Simulation summary

With r²SCAN, we obtain for ordered Ba0.1875Ca0.8125 (space group P-6m2, no. 187) a saturation magnetisation μ_0M_s of 0.00 T.
Calculations on Yb2CoS2O14Te2 (space group P-1, no. 2) with r2SCAN+U yield a saturation magnetisation μ_0M_s of 0.039 T.
With r²SCAN, we obtain for TiGaSb (space group P4/nmm) a saturation magnetisation μ_0M_s of 0.10 T and a spin polarisation at the Fermi level of -1 %.
Calculations on GaBa5Si2 (space group I4/mcm, no. 140) with r²SCAN yield a saturation magnetisation μ_0M_s of 0.027 T and a spin polarisation at the Fermi level of -64 %.
Calculations on AlCo2Sc2 (space group Cmmm, no. 65) with r²SCAN yield a saturation magnetisation μ_0M_s of 0.24 T and a spin polarisation at the Fermi level of -9 %.
Calculations on Co12Y2As7 (space group P-6, no. 174) with r²SCAN yield a saturation magnetisation μ_0M_s of 0.40 T and a spin polarisation at the Fermi level of 68 %. As measured, Co12Y2As7 (P63/m) has a saturation moment per atom of 0.18 μB (powder, 1.8 K, SQUID magnetometry at 7 T).
With r2SCAN+U, we obtain for Cu4MgGa2Al2O4(AsO4)4 (space group P1) a saturation magnetisation μ_0M_s of 0.052 T and a spin polarisation at the Fermi level of -100 %.
With r²SCAN, we obtain for ZnY4Sb (space group F-43m, no. 216) a saturation magnetisation μ_0M_s of 0.086 T and a spin polarisation at the Fermi level of 12 %.
Calculations on Zn3Fe5 (space group Cmmm, no. 65) with r²SCAN yield a saturation magnetisation μ_0M_s of 1.52 T and a spin polarisation at the Fermi level of -52 %.
Calculations on Np(SO4)2 (space group C2/m) with r2SCAN+U yield a saturation magnetisation μ_0M_s of 0.27 T.
With r²SCAN, we obtain for CrNaAsO (space group Pmma, no. 51) a saturation magnetisation μ_0M_s of 0.35 T and a spin polarisation at the Fermi level of 88 %.
With r²SCAN, we obtain for Mn2Fe2Co2GaAl (space group P-4m2) a saturation magnetisation μ_0M_s of 0.71 T and a spin polarisation at the Fermi level of 80 %.
Calculations on NiPd2 (space group Immm) with r²SCAN yield a saturation magnetisation μ_0M_s of 0.45 T.
Calculations on Pu3PaNa3Se8 (space group R-3m, no. 166) with r2SCAN+rVV10 yield a saturation magnetisation μ_0M_s of 0.44 T.
Calculations on PaCrAsO6 (space group P-31c, no. 163) with r2SCAN+U yield a saturation magnetisation μ_0M_s of 0.24 T and a spin polarisation at the Fermi level of 19 %.
Calculations on V6AlP (space group Pm-3) with r²SCAN yield a saturation magnetisation μ_0M_s of 0.14 T and a spin polarisation at the Fermi level of -38 %.